Simulation summary

Crystal & Symmetry & System & Theory & Remark & Result & measured \\
\hline
half-Heusler RuHfSb & - & - & r2SCAN meta-GGA & - & volume per atom 20.7 Å3/atom & - \\
In$_{2}$Ti$_{2}$N & R$\bar{3}$m, rhombohedral & - & r2SCAN meta-GGA & - & electron-phonon coupling strength 0.59; partial λ of the lowest three phonon branches relative to λ$_{tot}$ 14 %; superconducting transition temperature 3.5 K; anisotropic superconducting transition temperature 7.7 K; superconducting transition temperature from the McMillan formula 4.0 K; Tc (Allen-Dynes) 4.1 K & - \\
Al$_{4}$Mg$_{2}$Si$_{5}$O$_{18}$ & Cccm, orthorhombic & Al-on-Si antisite, 4a (0, 0, 0.25) & r2SCAN with HSE06 band edges & further charges may be stable & zero-phonon transition energy for electron capture by the q = 0 defect 4.45 eV; d$_{FC}$ (electron capture, initial charge state 0) 1.42 eV; mean energy of the phonons coupled to electron capture by a center of charge 0 79 meV; lower limit of the Huang-Rhys parameter for electron capture at q = 0 17.9; classical electron capture barrier for charge state 0 1.63 eV; emission peak energy for radiative electron capture in charge state 0 3.04 eV & - \\
Zn$_{2}$HgSe$_{2}$Te (11$\bar{2}$0) surface & P3m1, trigonal & 4.2 Å slab & r2SCAN+rVV10 & - & surface electron affinity 3.59 eV & - \\
Co$_{3}$Mn & P4/mmm, tetragonal & - & r2SCAN meta-GGA & - & magnetic moment on the manganese atom 3.45 μ_B & Co0.75Mn0.25 (alloy, Fm-3m): ordered moment 0.21 μB (for Mn, average moment) \\
Ag$_{2}$Pt$_{3}$Ba$_{8}$ & C2/m, monoclinic & - & r2SCAN meta-GGA & - & interstitial electron count per f.u. 0.04 & - \\
gamma-Ta$_{2}$Ba$_{4}$O$_{9}$ & P6$_{3}$/m, hexagonal & +2.4% [1$\bar{1}$00] uniaxial strain & r2SCAN meta-GGA & - & energy difference ΔE with respect to the unstrained lattice 2.815 meV atom⁻¹; uniaxial stress (tension positive) 2.211 GPa & - \\
PdHfAs & I4/mmm, tetragonal & - & r2SCAN meta-GGA & - & formation energy per atom -0.83 eV per atom & - \\
Ti3SnO7 & P21/m & electrons & HSE06+SOC & - & S (300 K, doping 1e+18 cm⁻³) -707 uV/K; S (300 K, doping 1e+19 cm⁻³) -509 uV/K; S (300 K, doping 1e+20 cm⁻³) -310 uV/K; S (300 K, doping 1e+21 cm⁻³) -121 uV/K & - \\
FeCr$_{2}$N & Cmcm, orthorhombic & - & r2SCAN meta-GGA & - & DOS at E$_{F}$ 0.42 per eV per atom & - \\
Bi$_{3}$Sc$_{4}$ & I$\bar{4}$3d, cubic & - & r2SCAN meta-GGA & - & largest site-resolved magnetic moment 0.53 μ_B; volume magnetization μ$_{0M}$ 0.20 T; absolute spin polarisation at the Fermi level 99 %; energy by which FM order is favored over the best competing order 49 meV per magnetic atom & - \\
diamond-cubic germanium & - & substitutional As atom next to a substitutional C atom & r2SCAN meta-GGA & - & E$_{b}$ (energy released on pairing) for (As$_{Ge}$-C$_{Ge}$)$^{•}$ from As$_{Ge}^{•}$ + C$_{Ge}^{×}$ -0.37 eV & - \\
TmWO4Br & P-1 & - & r2SCAN meta-GGA & 4f levels left out & band gap pressure coefficient -11.8 meV/GPa; computed volumetric deformation potential of the energy gap 0.75 eV; computed logarithmic volume derivative of the minimum direct bandgap 1.36 eV; hydrostatic bulk modulus 63.2 GPa & - \\
YTlNa$_{2}$Cl$_{6}$ & R$\bar{3}$, rhombohedral & - & r2SCAN+rVV10 & - & computed energy gap 4.77 eV & - \\
ZnBePN3 & Cc & - & r2SCAN+rVV10 & - & D$_{calc}$ 4.54 g/cc; E$_{compound}$ − E$_{competing}$ phases 12 meV atom⁻¹; E$_{coh}$ 4.82 eV per atom & - \\
K3TeO3F3 & R3 & -3% biaxial strain in the (0001) plane & HSE06+BSE & - & electron–hole binding energy of the lowest direct excitonic state 2.587 eV; E$_{opt}$ (first bright exciton) 3.184 eV & - \\
Li$_{8}$P$_{2}$Se & Immm, orthorhombic & - & r2SCAN shifted to the HSE06 gap & - & computed optical absorption onset relative to E$_{g}$ 0.76 eV; energy at which direct absorption first reaches 10 per micrometre 3.81 eV; direct absorption coefficient at 589 nm 0.00 per μm; ideal solar cell efficiency η (thickness L = 0.5 μm, direct absorption) 4.5 % & - \\
PbGa$_{2}$HgBr$_{4}$ & C2/m, monoclinic & - & HSE06 hybrid DFT & - & volume per atom 33.6 Å3/atom & - \\
ZrTeS & P3m1, trigonal & - & r2SCAN+rVV10 & - & monolayer thickness t (top to bottom atomic plane) 3.18 angstrom; lattice strain on going from bulk to free-standing monolayer 0.0 %; center-to-center distance between adjacent layers in the bulk 6.36 angstrom; d$_{min}$ (interlayer, atom to atom) 3.87 angstrom & - \\
Ti3Fe2Ga3 & P-62m & - & r2SCAN meta-GGA & - & optical absorption per unit volume of a small spherical particle in water between 400 and 700 nm 13 μm²/μm³; optical absorption per unit volume of a small spherical particle in water between 700 and 1350 nm 3.9 μm²/μm³ & - \\
BN (boron nitride) & F$\bar{4}$3m, cubic & H$_{i}$ migration, zinc-blende, charge state -1 & HSE06 hybrid DFT & - & energy barrier for three-dimensional migration 1.37 eV & - \\
Cu$_{2}$PdZr & Pmmn, orthorhombic & - & r2SCAN meta-GGA & - & formation energy per atom -0.38 eV per atom & - \\
W on top of GaN(10$\bar{1}$0) & - & - & r2SCAN meta-GGA & - & interface energy per unit area 2.58 J/m² & - \\
VCrRbCl$_{6}$ (11$\bar{2}$0) surface & P312, trigonal & 9.3 Å slab & HSE12s & doubtful: the result may owe much to the strain of another method's geometry & maximum local spin moment 3.475 μ_B & - \\